First-principles data

According to PBEsol+DMFT at 600 K with no U on the anions, paramagnetic, grattarolaite (Fe3O7P) (double counting: following, bands: pbesol, kelvin: 600) has a band gap of the paramagnetic state from DMFT of 3.4 eV, a largest screened local moment along one axis from paramagnetic DMFT of 4.62 μB and a largest instantaneous local magnetic moment along one axis from DMFT of 4.66 μB.
According to DFT-HSE06, neutral interstitial tellurium (Te_i) in ZrBa2S2Te2 in #139 (35-site supercell) has a largest atomic shift in the host crystal of 1.324 Å.
According to r2SCAN+SOC, Y3AsBi2 in #164 has a DOS within ~0.2 eV of E_F of 0.166 states/eV per atom.
According to DFT-r2SCAN, a random alloy of SrHf0.75Zr0.25O3 in I4/mcm (remark: The cell didn't keep the structure that is given, since the atoms of one kind of site moved 0.34 Å together, so its values are those of a distorted form) has a formation energy of -3.63 eV/atom.
At the DFT-PBEsol level, MnLaAsO6 in #149 shows a formation energy of -2.20 eV/atom.
At the r2SCAN+rVV10 level, 1T-TiTe2 in P-3m1 shows an E_exf of 21.8 meV/Å² and an exfoliation energy excluding the vdW contribution of 6.05 meV/Å².
According to DFT-r2SCAN, AgMn2Zr3 in #123 has a mean combined spin moment of each Mn atom and the polarization it induces of 2.43 μB.
According to DFT-HSE06, Li_i diffusion in wurtzite zinc monoxide (1+ charge state) (remark: this method missed its lab check) has a diffusion barrier along [0 0 1] of 0.65 eV.
According to DFT-r2SCAN, strontium metaniobate in #162 has a zz component of the Sr electric-field-gradient tensor in its principal axis system of -1.44 ×10²¹ V/m², an EFG asymmetry parameter η at the Sr site of 0.00, a modulus of the strontium nuclear quadrupole coupling e²Qq/h of 10.6 MHz, a highest-frequency Sr NQR line of 1.77 MHz, a zz component of the Nb electric-field-gradient tensor in its principal axis system of 0.30 ×10²¹ V/m² and an EFG asymmetry parameter η at the Nb site of 0.00.
According to r2SCAN+U+rVV10, Rb3LiCu2Br8 in C2/m has an average Bader charge of Rb of 0.87 e, an average Bader charge of Li of 0.91 e, an average Bader charge of Cu of 0.77 e and an average Bader charge of Br of -0.63 e.
According to DFT-HSE06, substitutional germanium on the lanthanum site (Ge_La) in a-La20Al20O60 (at.%) (mean of the individual site values) (remark: this method missed its lab check; a learned potential made the glass; only 1 of 6 sites gave a value) has a vertical (Franck–Condon) +1 → 0 transition level above the VBM of 5.44 eV and an unrelaxed charge transition level, energy below E_CBM, +1 → 0 in the +1 geometry of -0.22 eV.
When unstrained AlSb (zincblende, F-43m) is measured, the band gap is 1.63 eV. At the DD-r2SCANH level, wurtzite AlSb in P63mc (-0.75% biaxial strain in the (0001) plane) shows a theoretical band-gap energy of 1.74 eV.
According to r2SCAN+rVV10 with HSE06 band edges, Pm-3m KTaO3(110) on F-43m InP(110) has a VBO (KTaO3 relative to InP) of -3.46 eV and a CBO (KTaO3 relative to InP) of -1.41 eV.
According to r2SCAN and r2SCAN+rVV10, dicesium telluride in #62 has an ε_s of 8.8.
According to r2SCAN+rVV10, Ba2Ga3Bi2 in C2/m has a R at λ = 450 nm of 49 %, a R at λ = 550 nm of 47 %, a R at λ = 633 nm of 47 % and a R at λ = 650 nm of 48 %.
At the DFT-r2SCAN level, Sn2AgLa in #63 shows an ε_2^inter(3 eV) of 14 and an ε_2^inter(5 eV) of 7.0.
At the DFT-HSE06 level, ZnZrSb2 in #38 (remark: doubtful) shows a mean Fermi velocity ⟨v_F⟩ of 6.112 10⁵ m/s.
According to DFT-HSE06, CsCu2I3 in Cmcm (on the r2SCAN+rVV10 structure) has a theoretical band-gap energy of 3.24 eV.
At the r2SCAN+rVV10 with HSE06 band edges level, the LaTe (100)/hexagonal Si3N4 (11-20) contact (remark: this method failed a lab check: a barrier's change between two metals on one substrate) shows an electron Schottky barrier of 2.44 eV and a hole Schottky barrier of 3.35 eV.
At the r2SCAN+U level, Pd2MnF6 in #12 shows a crystallographic density D_x of 5.11 g/cc.
At the r2SCAN+U level, RuNiLaSrO6 in #7 (temperature: 300 K) shows an a-axis phonon thermal conductivity κ_ph of 4.1 W m⁻¹ K⁻¹, a b-direction phonon thermal conductivity k_ph of 3.6 W m⁻¹ K⁻¹ and a lattice thermal conductivity along the c axis of 4.1 W m⁻¹ K⁻¹.
At the DFT-r2SCAN level, ordered Ta0.5Nb0.5Co3 in #225 (+3% (110) biaxial strain) shows a DOS within ~0.2 eV of E_F of 0.781 states/eV per atom, an energy relative to the unstrained structure of 33.67 meV/atom and a mean in-plane normal stress in the tension-positive convention of 14.57 GPa.
As measured, unstrained C10H14MgN4O8 (P-1) has a volume of 9.69 Å³/atom (293 K, diffraction). At the rVV10 level, C10H14MgN4O8 in #2 (+1.5% (001) biaxial strain) shows an average volume per atom of 9.5 Å³ per atom.
According to DFT-HSE06, cassiterite (tin(IV) oxide) (remark: with a line 92% as strong at 462 cm⁻¹) has a HSE06 frequency of the strongest IR mode of 598 cm-1.